Computed values

HSE06 hybrid DFT predicts that orthorhombic Ga₄Ni₈Sc₂TaZr (Imm2) has a volume of 14.1 Å³ per atom. DFT (PBEsol) gives eitelite C₂MgNa₂O₆ a volume of 10.5 Å³ per atom. Experimentally, it has a volume of 10.52 Å³/atom (diffraction).